* tetragonal IrCu8 [I4/mmm]: HSE06 (remark: doubtful: it includes the strain energy of another functional's geometry) formation energy 0.06 eV/atom
* rutile SnO2 [P42/mnm], Ga on Sn's site next to In on Sn's site: HSE06 binding energy (positive if they attract) (Ga_Sn(0) + In_Sn(-1) → Ga_Sn–In_Sn(-1)) 0.33 eV, binding energy (positive if they attract) (Ga_Sn(-1) + In_Sn(-1) → Ga_Sn–In_Sn(-2)) -0.35 eV
* tetragonal Rh4IrAl5 [P4/mmm]: r²SCAN formation energy -1.14 eV/atom
* purple plague (AuAl2): r²SCAN mean linear thermal expansion (1000 K) 11.2 ppm/K, mean linear thermal expansion (1300 K) 11.3 ppm/K
* monoclinic Sr3Mg2Al4 [C2/m]: r²SCAN electrons per atom (filled shells, Al 3p) 3.0, band centre from the Fermi level (filled shells, Al 3p) -1.53 eV
* orthorhombic HfTiPd2W2 [Imm2], +2.25% uniaxial strain along [010], other dimensions held: r²SCAN lowest optical phonon at the zone centre (negative if imaginary) -33.11 cm⁻¹
* Pb2Cu10O4(SeO3)4Cl7 [Cm]: r2SCAN+rVV10 magnetic moment 0.08 μB/atom
* cubic Ti2MoCo [Fm-3m]: OFR2 volume 14.0 Å³/atom
* Rb3Pm2HoSe6 [C2/m]: r2SCAN+rVV10 electron effective mass 0.53 m_e
* monoclinic Ba2VSe5 [Cm]: r2SCAN+rVV10 states at the Fermi level per eV per atom of its element (Ba 5d) 0.073, states at the Fermi level per eV per atom of its element (V 3d) 0.18, states at the Fermi level per eV per atom of its element (Se 4p) 0.27
* Rb4LaCe3S8 [R-3m]: r2SCAN+rVV10 distance to the next valence band of its spin 0.00 eV, distance to the valence top of the other spin 2.04 eV
* tetragonal Hg2CdZnSe4 [I-42m]: r2SCAN+rVV10 formation energy -0.50 eV/atom
* tetragonal Ta2Rh9Cu [P4/mmm]: r²SCAN calculated band gap with spin-orbit coupling 0.00 eV
* orthorhombic Pb2Cu3O2(NO3)2(SeO3)2 [Cmc21]: r2SCAN+U+rVV10 sizes of spin moments (with spin-orbit coupling, Cu) 0.67 μB, net spin moment (with spin-orbit coupling) 2.99 μB per formula unit
* substitutional Bi on the Ge or Si site at the SiO2/Si0.75Ge0.25(001) heterointerface, 0.83×10¹⁴ per cm²: r²SCAN (remark: the reference site may not be converged; an idealized interface; this method failed its lab check) segregation energy (from the interior of Si0.75Ge0.25) 0.03 eV
* Ce2N2Te [I4/mmm]: r2SCAN shifted to the HSE06 gap + SOC calculated onset above band gap 0.07 eV, onset of direct absorption at 10 per μm 1.61 eV, direct absorption at 589 nm 25 per μm, efficiency of an ideal solar cell 0.5 μm thick by direct absorption 30.9 %
* tetragonal Pd2AgAl [P4/mmm], (103)-oriented surface: r²SCAN surface energy 1.45 J/m2
* triclinic AgFeV2O7 [P-1]: r2SCAN+U energy above hull 0.0 meV/atom, density 4.42 g/cm³
* tetragonal InAl2P2As [I-4m2], -2.4% uniaxial strain along [110]: r²SCAN lattice constant a 3.981 Å, lattice constant c 17.21 Å, density 3.723 g/cm³, mean distance to the nearest neighbour 2.419 Å, shortest distance from Al to its first shell of neighbours 2.382 Å, longest distance from Al to its first shell of neighbours 2.450 Å
* Cu15ZnB16PSe31 [P1]: r2SCANh magnetic moment 0.00 μB/atom
* Li2ScBiTe4 [P2/m]: HSE06 density 5.816 g/cm³, mean distance to the nearest neighbour 2.993 Å, lattice constant a 7.429 Å, lattice constant b 4.259 Å, lattice constant c 7.448 Å, β of the conventional cell 109.5 °
* Rh(111) on ThO2(110): r2SCAN+rVV10 (remark: this method failed a lab check: a work of adhesion's change between two substrates) work of separation 1.25 J/m², work of adhesion (at most twice the metal's surface energy) 1.25 J/m², contact angle 122 degrees
* trigonal Ca3La2Ag4 [P-3m1]: r²SCAN formation energy -0.20 eV/atom
* Bi-2201 (Sr2Bi2CuO6) [Cccm]: r2SCAN+rVV10 volume 15.6 Å³/atom
* cubic ScIrCoAl [F-43m]: r²SCAN lowest optical phonon at the zone centre (negative if imaginary) 199.9 cm⁻¹
* Sr2CrN3 [P-1], Cr vacancy: r2SCAN with HSE06 band edges unpaired electrons (charge +2) 0.00, unpaired electrons (charge +1) 1
* monoclinic MnCu2Au2 [C2/m]: r²SCAN elastic constant (C46) 1.0 GPa
* HfTiCSi [Pm], +1% biaxial strain in the (100) plane: r²SCAN longest distance from Ti to its first shell of neighbours 2.409 Å, strain normal to the (100) plane -0.504 %
* monoclinic strontium molybdate [P21/c], at 300 K: r²SCAN lattice thermal conductivity (a) 0.95 W/(m K), lattice thermal conductivity (b) 0.99 W/(m K), lattice thermal conductivity (c) 1.0 W/(m K) [experiment: SrMoO4 (I41/a): thermal conductivity = 4.04 W/(m K) (in the basal plane, 295 K, quoted from Flournoy and Brixner 1965), thermal conductivity = 4.16 W/(m K) (along c, 295 K, quoted from Flournoy and Brixner 1965)]
* tetragonal Pd7In [I4/mmm], +3% uniaxial strain along [100], other dimensions held: HSE06 lowest optical phonon at the zone centre (negative if imaginary) 83.12 cm⁻¹
* Sc2PtIn8 [P4/mmm]: r²SCAN colour CIELAB (L*) 83, colour CIELAB (a*) 0.00, colour CIELAB (b*) 2, colour CIELAB (C*) 2
* cubic YNi4In [F-43m]: HSE12 density of states within about 0.2 eV of the Fermi level 0.441 states/eV per atom